Simulation summary

r2SCAN with HSE06 band edges predicts that Fe incorporated on the Mg sublattice (Fe_Mg) in MgGeO3 ilmenite (in the growth regime where the defect forms most readily) has an E_f(q = +3, E_F = E_VBM) of -4.67 eV, an E_f(q = +2, E_F = E_VBM) of -3.88 eV, an E_f(q = +1, E_F = E_VBM) of -2.95 eV and an E_f(q = -1, E_F = E_VBM) of 6.70 eV.
r2SCAN+rVV10 predicts that Ca5In2Sb6 (Pbam) (at T = 300 K) has a phonon thermal conductivity along the a axis of 1.1 W m⁻¹ K⁻¹, a lattice thermal conductivity along the b axis of 1.1 W m⁻¹ K⁻¹ and a lattice part of the thermal conductivity along c of 2.0 W m⁻¹ K⁻¹. As measured, it has a thermal conductivity of 1.1 W/(m K) (polycrystal, 320 K, less the electrons' part).
r²SCAN predicts that YTa2Ru2 (I4/mmm) has a product of resistivity and electron mean free path along the least favourable axis of 17.1 ×10⁻¹⁶ Ω m².
r²SCAN gives Y6Rh2N (P2_1/c) an electron count per formula unit in the interstitial region of 0.43.
r2SCAN with HSE06 band edges gives a vacant Zn site (Va_Zn) in ZnO (remark: further charges may be stable) an unpaired electron count at charge -1 of 1 and an unpaired electron count at charge -2 of 0.00.
r²SCAN predicts that TaCoPd (C2/m) has a cell volume per atom of 15 Å3/atom.
r²SCAN gives Au4InSn12 (Im-3) a cell volume per atom of 26 Å3/atom.
r2SCAN+rVV10 gives cubic BaMoO3(100) with an inverse perovskite Ti3InN(100) overlayer a W_sep of 5.36 J m-2, a closest atomic contact across the interface of 1.96 Å and a work function of Ti3InN minus that of BaMoO3 of 0.363 eV.
r²SCAN gives Sn-119 Moessbauer spectrometry of YAgSnS4 (Imma) a Sn isomer shift δ (vs. CaSnO3 or SnO2) of 1.19 mm/s, a ΔE_Q(Sn) of 0.37 mm/s, a Sn-site V_zz of -4.28 ×10²¹ V/m² and a quadrupole asymmetry parameter for tin of 0.59.
HSE06 predicts that MoSi2-type Cr2Al (+2% [100] uniaxial strain) has a cell volume per atom of 12 Å3/atom.
r2SCAN shifted to the HSE06 gap predicts that Sr2Fe3O3Se2 (Pbam) has a n(0) of 2.33, a clamped-ion dielectric permittivity ε(∞) of 5.43, a RI at 589 nm of 2.44, a zero-frequency electronic birefringence Δn(0) of 0.048, a Δn(589 nm) of 0.065 and an Abbe coefficient of 15.
r2SCAN+rVV10 with HSE06 band edges gives the hexagonal WN(10-10)/tetragonal ZnF2(110) interface (remark: this method failed a lab check: a barrier's change between two metals on one substrate) a Φ_Bn of 1.52 eV and a Φ_Bp of 4.63 eV.
r²SCAN gives W (-2.25% [111] uniaxial strain) an a-axis length of 3.163 Å, a calculated density of 19.31 g/cm^3, a ⟨d_NN⟩ of 2.686 Å, a minimum first-shell coordination distance d_min of W of 2.686 Å, a distance from W to its farthest first-shell neighbor of 2.757 Å and a mean transverse strain ε_trans of 0.641 %. As measured, unstrained W (bcc, Im-3m) has a = 3.165 Å (298 K, average of several determinations, X-ray diffraction). As measured, unstrained W (cubic, Im-3m) has a density of 19.3 g/cm³.
GGA-PBEsol predicts that TaAl(0 0 1) (I4_1/amd) (film thickness 10.7 Å) has a calculated band gap of 0.0 eV. In the lab, bulk TaAl (phase not stated) shows a band gap of 0 eV (metallic, no gap).
HISS predicts that Co2PtAl3(1 1 0) (P4/mmm) (film thickness 7.9 Å) has a magnetic moment of 0.5 μ_B/atom.
r²SCAN predicts that CdSnSiO5 (C2/c) (-0.8% uniaxial strain along [001]) has an energy relative to the unstrained structure of 0.456 meV per atom and a uniaxial stress (tension positive) of -1.496 GPa.
r2SCAN+U gives BaCu3Ti4O12 (Im-3) an E_hull of 74 meV per atom and a calculated density of 5.61 g/cm^3.
r²SCAN predicts that NaSr2Ge2 (P4/mbm) (spin-orbit: if heavy) has a phonon-limited resistivity along the most conductive direction at 300 K of 26.39 uOhm cm, a ρ_max/ρ_min over crystal directions of 1.70, a r2SCAN Ziman electron-phonon resistivity at 77 K, SOC-corrected where applicable of 7.20 uOhm cm, a temperature coefficient of the phonon-limited resistivity at 300 K (r2SCAN, with any spin-orbit correction) of 0.347 % per K, an electron transport relaxation time τ_tr at 300 K (Drude model, r2SCAN, incl. any SOC correction) of 17.1 fs and an ω_p (r2SCAN + SOC correction, if any) of 2.81 eV.
r2SCAN with spin–orbit coupling gives Sc2Fe5C4 (Fmmm) a spin part of the magnetisation of 0.38 T.
r²SCAN predicts that ZnTe (-2.4% [110] uniaxial strain) has a cell volume per atom of 28 Å3/atom. In the lab, unstrained ZnTe (F-43m) shows a volume of 28.08 Å³/atom (diffraction).
r²SCAN gives BaCa2Mg9(10-11) (R-3m) (terminated by a half layer of Ba, with Mg beneath) a workfunction of 2.8 eV.
r2SCAN+rVV10 predicts that AgInSe2 (R3m) has a centre of gravity of the occupied Se 4p states with respect to the Fermi energy of -3.62 eV.
HSE06+D3 gives WO2(SO4) (P2_1/c) a formation energy of -1.6 eV atom⁻¹.
HSE06 predicts that Te on Sb's site next to a vacancy of Sb in zinc-blende GaSb (F-43m) (remark: the host may rearrange around Te_Sb–v_Sb(+2); Te_Sb–v_Sb(0) can rearrange into a lower defect; the host may rearrange around Te_Sb–v_Sb(0); Te_Sb–v_Sb can rearrange into a lower defect) has a (+2/0) transition level above the valence band of 0.07 eV and a (+2/0) transition level below the conduction band of 0.68 eV.